When CrAl₇ (space group Fm3̄m) is calculated with revTPSS, the volume per atom is 15.4 Å3/atom. In the lab, CuGaO2 (Pna21) shows a band gap of 1.47 eV (powder, diffuse reflectance absorption edge). We ran r²SCAN on wurtzite-derived beta-copper gallium oxide and found that its calculated smallest direct gap is 0.65 eV. We ran r²SCAN on Hf₄Si₅Se (space group Cmcm) and found that its mass density is 9.09 g/cm3, its signed distance to the hull of all other phases (positive above) is 11 meV per atom, its cohesive energy E_c is 6.00 eV per atom and its total density of states (TDOS) at E_F is 0.25 per eV per atom. When Ca2VN3 (space group C2/c) (at 600 K) is calculated with r²SCAN, the median mean free path of heat-carrying phonons is 4.7 nm, the median group velocity v_g of the heat carriers is 3.2 km s⁻¹ and the median τ of heat-carrying phonons is 1.4 ps. We ran r²SCAN on rocksalt tin arsenide (space group Fm3̄m) and found that its maximum phonon energy is 19 meV. We ran r2SCAN+rVV10 on P42/mnm MgF2(100) on Pnma SnSe(100) and found that its W_sep is 0.230 J m⁻², its minimum interfacial distance is 2.99 Å and its interface dipole barrier is -0.147 eV. When Na₂CeAcSe₄ (space group P2/m) is calculated with r2SCAN+rVV10, the Ce–Se nearest-neighbor distance is 2.99 Å, the Na–Se nearest-neighbor distance is 3.04 Å and the Ac–Se nearest-neighbor distance is 3.08 Å. When Nb₃Co₃Ir₂ (space group Pmmm) is calculated with r²SCAN, the slope of ln(magnetic moment) vs. ln(volume) is 5.00 and the B is 228 GPa. We ran r²SCAN on a HfGa₃/3C-SiC(110) Schottky contact and found that its areal energy density of the interface is 2.17 J m⁻². When Rb₂PbPuBr₈ (space group P2/m) is calculated with r2SCAN+U, the average Bader charge of Rb is 0.86 e, the average Bader charge of Pb is 1.24 e, the average Bader charge of Pu is 2.12 e and the average Bader charge of Br is -0.64 e. We ran r²SCAN on CuAl2-type dichromium boride and found that its unscreened plasma frequency is 4.18 eV, its √⟨v_F²⟩ is 3.00 ×10⁵ m/s, its ρ·λ is 9.15 ×10⁻¹⁶ Ω m², its min. plasma freq. is 3.48 eV, its maximum Drude plasma frequency is 5.31 eV and its resistivity–mean free path product along the best axis is 5.56 ×10⁻¹⁶ Ω m². We ran r2SCAN with HSE06 band edges on O on As's site in FeSi4As4 (space group P1) (site 1a at 0.76 0.66 0.57, in the growth that favours it most) and found that its formation energy at the VBM for charge state +1 is 1.54 eV, its formation energy at the VBM for charge state 0 is 2.84 eV, its formation energy at the VBM for charge state -1 is 4.19 eV, its formation energy at the VBM for charge state -2 is 6.11 eV and its formation energy at the VBM for charge state -3 is 7.97 eV. We ran HSE on a nearest-neighbor Ga_{Hf}–Ta_{Hf} pair in ordered Hf₀.₅Zr₀.₅O₂ (space group Pc) (ordered alloy) (remark: some electrons of Ga_Hf–Ta_Hf(-5) may be the host's own; Ga_Hf–Ta_Hf(-5) may not be converged; the host may rearrange around Ga_Hf–Ta_Hf(-5); some electrons of Ta_Hf(-3) may be the host's own) and found that its association energy ((Ga_{Hf}-Ta_{Hf})′′′′′ formed from Ga_{Hf}′′ + Ta_{Hf}′′′, energy cost of separating the pair) is -0.26 eV. We ran optB88-vdW on a neutral Cu interstitial in IrCuB (space group Fdd2) (24-atom cell) and found that its electronic DOS in a window of about ±0.4 eV centered on the Fermi energy is 0.251 states/eV per atom. When Ir(111) (Fm3̄m) on a B₄C(010) (Cm) substrate is calculated with r2SCAN+rVV10 (remark: this method failed a lab check: work of separation), the W_sep is 4.09 J m⁻². We ran HSE on interstitial Na in amorphous Si3N4 (mean over sites) (remark: this method failed its lab check in oxides; a learned potential made the glass; the carrier often lies away from the defect) and found that its transition level ε(+/0) measured from the VBM is 2.84 eV and its transition level ε(+/0) measured down from the CBM is 1.37 eV. When zirconium sesquioxide (space group Pnma) is calculated with r²SCAN, the elastic modulus c44 is 150 GPa, the elastic modulus c55 is 137 GPa and the elastic modulus c66 is 132 GPa. When unstrained AgAlS2 (I-42d) is measured, the band gap is 3.13 eV (single crystal, room-temperature gap). When silver aluminium sulfide (space group P3m1) (+1% equibiaxial strain in (101̄0), other strain components zero) is calculated with HSE, the calculated band-gap energy is 2.71 eV. When the (110) surface of tetragonal TlS (space group I4/mcm) (ending in half a plane of Tl over S, from the bulk band edges) is calculated with HSE, the conduction band minimum below the vacuum level is 3.60 eV. We ran GGA-PBEsol on Sr₂RuRhO₆ (space group R3̄) (remark: doubtful: the moment doesn't fit the electron count, so bands are partly filled on this k-mesh) and found that its calculated occupied-unoccupied gap is 0.000 eV. We ran r2SCAN with HSE06 band edges on the Mg_{Cu} defect in lanthanum copper oxyselenide (space group P4/nmm) (growth conditions most conducive to defect formation) (remark: further charges may be stable) and found that its formation energy for E_F in the middle of the band gap is 1.82 eV. We ran r2SCAN+U on CuVO₃ (space group R3c) and found that its elastic shear modulus is 36 GPa and its modulus of elasticity in tension is 100 GPa. When Ba4Hf4O11(O2) (space group Immm) is calculated with DD-RSH-CAM with spin-orbit coupling, the calculated DD-RSH-CAM direct–fundamental gap difference E_g,dir − E_g is 0.09 eV. When electrons in C₂H₃KS₃ (space group P2₁/c) is calculated with r2SCAN + spin-orbit coupling, the (PF/τ)_max (300 K) is 11 ×10¹⁰ W/(m K² s), the (PF/τ)_max (600 K) is 13 ×10¹⁰ W/(m K² s) and the (PF/τ)_max (900 K) is 14 ×10¹⁰ W/(m K² s). We ran HSE06 + spin-orbit coupling on the junction between AlP₀.₁₈₇₅Sb₀.₈₁₂₅ and Hg₀.₀₆₂₅Mg₀.₉₃₇₅Se on a (110) InAs substrate and found that its valence band offset of AlP₀.₁₈₇₅Sb₀.₈₁₂₅ with respect to Hg₀.₀₆₂₅Mg₀.₉₃₇₅Se is 1.865 eV, its calculated band gap of AlP₀.₁₈₇₅Sb₀.₈₁₂₅ is 1.407 eV and its calculated band gap of Hg₀.₀₆₂₅Mg₀.₉₃₇₅Se is 2.733 eV. We ran r²SCAN on Ti₈CoAu₃ (space group P4/mmm) and found that its density of states at the Fermi level is 0.47 per eV per atom. We ran r²SCAN on Zr₈Ge₇WO₃₂ (space group I4̄) and found that its B_0 is 226 GPa. When Rb2PdS2 (space group Immm) (+1% uniaxial strain along [100], other dimensions held) is calculated with GGA-PBEsol, the static ε_r is 9.5. When CaMg₂Te₃ (space group Cmcm) is calculated with GGA-PBEsol, the conduction-band effective mass is 0.53 mₑ. We ran r2SCAN+rVV10 and r2SCAN on ilmenite-type TlSbO₃ (space group R3̄) and found that its electron Fröhlich coupling constant is 3.75, its electron polaron binding energy is 162 meV, its polaron mass for electrons is 4.4 mₑ, its Fröhlich electron-phonon coupling parameter for holes is 2.57, its stabilisation energy of the hole polaron is 109 meV and its h⁺ polaron eff. mass is 1.4 mₑ. When Li₂CdSn (space group Fm3̄m) is calculated with r²SCAN, the Cd 4d PDOS at E_F (states/eV/Cd atom) is 0.012, the Sn 5s PDOS at E_F (states/eV/Sn atom) is 0.034 and the Sn 5p PDOS at E_F (states/eV/Sn atom) is 0.82. We ran r²SCAN on Mg₁₄NiGa (space group Amm2) and found that its imaginary part of the interband dielectric function at 0.5 eV is 129, its imaginary part of the interband dielectric function at 0.75 eV is 87, its imaginary part of the interband dielectric function at 1 eV is 72, its imaginary part of the interband dielectric function at 1.25 eV is 61, its imaginary part of the interband dielectric function at 1.5 eV is 42 and its imaginary part of the interband dielectric function at 2 eV is 18.